First-principles data

Crystal & Space group & Case & Method & Remark & Result & measured \\
\hline
Ba3Fe2TeO9 & P63mc & temperature: 600 K & r²SCAN+U & - & frequency below which heat is carried (50%) 56 cm-1; frequency below which heat is carried (90%) 209 cm-1 & - \\
Ga2GeI8 & C2/m & - & r²SCAN+rVV10 & - & net magnetic moment 0.00 μB/atom & - \\
ilmenite-type lithium metaniobate & R-3 & (11-20) in-plane biaxial strain of -1% & optB88-vdW & - & volume 11.2 Å³/atom & unstrained LiNbO3 (R-3): volume 11.26 Å³/atom (diffraction) \\
Ba2Cd & C2/m & - & r²SCAN & - & theoretical band gap 0.00 eV & - \\
In7NP3As3 & R3m & - & SevenNet-0 (machine-learned potential) & without LO-TO splitting & highest zone-center phonon frequency 465 cm-1 & - \\
Sr2ZnBiSb & Cmc21 & - & r²SCAN+rVV10 & - & bulk modulus 35 GPa & - \\
Zn3GaRhO6 & R3m & temperature: 300 K & r²SCAN & - & lattice thermal conductivity 30 W/(m K); isotopically pure lattice thermal conductivity 32 W/(m K); lattice thermal conductivity in 100 nm grains 16 W/(m K); lattice thermal diffusivity 11 mm²/s; isochoric heat capacity 2.83 MJ/(m³ K); heat capacity weighted anharmonic linewidth percent of frequency 1.0 & - \\
Sr2Ir2AlSi & P4mm & (001) in-plane biaxial strain of -3% & TM & - & volume 22.6 Å³/atom & - \\
Au9Ga2Bi & P6/mmm & - & r²SCAN & - & permittivity at 633 nm (ε1) -20; permittivity at 633 nm (ε2) 21 & - \\
Zr4CrZn3 & P4/mmm & - & r²SCAN & - & magnetisation 0.12 T; spin polarisation at Fermi level -38 % & - \\
Ba2AlIn3Se4Te4 & Pm & - & HSE & - & theoretical band gap 2.35 eV & - \\
chalcopyrite-type CuPN2 & - & Mn-on-Cu substitution & r²SCAN with HSE06 band edges & - & transition level above valence band (+1/0) 2.97 eV; transition level below conduction band (+1/0) 0.31 eV & - \\
C10H13NO6 & P1 & - & r²SCAN+rVV10 & - & nearest neighbours (H–O) 0.97 Å; nearest neighbours (H–N) 1.02 Å; nearest neighbours (C–H) 1.08 Å; nearest neighbours (C–O) 1.22 Å; nearest neighbours (C–C) 1.38 Å & - \\
La3Si2 & P4/mbm & - & r²SCAN & - & volume 28.3 Å³/atom & - \\
BOS & P1 & electrons in the conduction band & r²SCAN with spin–orbit coupling & - & Seebeck coefficient at 300 K (doping 1e+18 per cm³) -683 μV/K; Seebeck coefficient at 300 K (doping 1e+19 per cm³) -485 μV/K; Seebeck coefficient at 300 K (doping 1e+20 per cm³) -287 μV/K; Seebeck coefficient at 300 K (doping 1e+21 per cm³) -94 μV/K & - \\
CeAuZn & Pnma & - & r²SCAN & - & electrons per atom (filled shells, Zn 3d) 9.9; band centre from the Fermi level (filled shells, Zn 3d) -7.41 eV & - \\